Calculated properties

* tetragonal LaAgGa₃ in I4̄m2: r2SCAN meta-GGA electric field gradient V_zz at La 4.84 ×10²¹ V/m², La-site field-gradient asymmetry parameter 0.00, unsigned quadrupole coupling constant (QCC) of La 24.1 MHz, maximum lanthanum nuclear quadrupole resonance (NQR) frequency 5.17 MHz, electric field gradient V_zz at Ag -6.76 ×10²¹ V/m², Ag-site field-gradient asymmetry parameter 0.00
* hexagonal IrGa₂ in P6̄2m, (101̄0) facet, 18.4 Å film: DFT-LDA electron work function 4.9 eV
* orthorhombic LaCuAuGa₂ in Imm2: r2SCAN meta-GGA unscreened Drude plasma frequency ħω_p 4.98 eV, minimum Drude plasma frequency over polarization directions 4.65 eV, position of the lowest plasmon resonance 12.72 eV, Q_LSP (−ε′/ε″) at 633 nm 0.51, solar absorptance of an opaque sample 36 %, luminous transmittance T_lum for a 10 nm thin film 29 %
* triclinic Bi₆Ti₃TeO₁₈ in P1, oxygen-site nitrogen, site 1a at 0.39 0.36 0.41: r2SCAN with HSE06 band edges zero-phonon line (ZPL) for electron capture at q = 0 2.28 eV, lattice relaxation energy for electron capture by the 0 charge state 1.11 eV, mean phonon energy of the q → q − 1 electron-capture transition with q = 0 54 meV, lower limit of the Huang-Rhys parameter for electron capture at q = 0 20.5, classical nonradiative multiphonon (NMP) barrier for electron capture in charge state 0 0.31 eV, peak emission energy E_em for electron capture at charge 0 (if radiative) 1.17 eV
* orthorhombic Y₃MnC₃ in Cmcm: r2SCAN meta-GGA theoretical energy band gap 0.0 eV
* tetragonal Pd₂AuBi in P4/mmm: r2SCAN meta-GGA unscreened Drude plasma frequency ħω_p 5.29 eV, minimum Drude plasma frequency over polarization directions 5.14 eV, Q_LSP (−ε′/ε″) at 633 nm 0.22, solar absorptance of an opaque sample 36 %, luminous transmittance T_lum for a 10 nm thin film 19 %, hyperbolic bandwidth 0.00 eV
* monoclinic AsSe₂ in C2/m: r2SCAN + spin-orbit coupling (remark: The undoped crystal's own electrons and holes change the coefficient by 10 μV/K or more up to 10¹⁹ per cm³ at 900 K, and the second set's often at heavier doping and lower temperature too. Those values hang on the gap, and on giving electrons and holes the same relaxation time. r2SCAN usually makes a gap too narrow. HSE06 gives these bands a gap of 1.06 eV) intrinsic S at 600 K 29 uV/K, intrinsic S at 900 K 19 uV/K
* tetragonal Gd₂CuZnAs₂O₂ in P4̄m2: r2SCAN meta-GGA O 2p PDOS per atom integrated over occupied states 4.8, centroid of the occupied O 2p PDOS (E_F = 0) -3.98 eV
* monoclinic KInSe₂ in C2/c: SCAN average volume per atom 32 Å³/atom; vs experiment: volume = 31.17 Å³/atom (diffraction)
* orthorhombic YRu₂RhB₂ in Cmmm: r2SCAN meta-GGA wavelength of the reflectance dip 580 nm, minimum reflectance of the dip 42 %
* monoclinic CoPd₃Ge₄ in Pm: r2SCAN meta-GGA ΔE_f -0.3 eV/atom
* triclinic NF₃·HF in P1̄: HSE06 hybrid DFT theoretical lowest direct bandgap 8.87 eV
* triclinic TlCrGeSeS₃ in P1̄, elements: metals: r2SCAN meta-GGA E_form of the lowest-energy stoichiometric antisite pair 1.88 eV
* monoclinic Ho₃Si₃O₁₀F in P2₁/c: r2SCAN shifted to the HSE06 gap n_∞ 1.72, high-frequency dielectric constant 2.95, refractive index at a wavelength of 589 nm 1.73, long-wavelength birefringence 0.031, optical anisotropy Δn (589 nm) 0.032, V-number 70
* monoclinic Pb₃TeSeI₂ in Cm: GGA-PBEsol (remark: doubtful) directionally averaged hole effective mass (harmonic mean) 0.199 m_0
* tetragonal Fe₄Pt₄Ni in I4/mmm, (100) facet, 12.1 Å film: r2SCAN meta-GGA net magnetic moment μ 1.7 μB per atom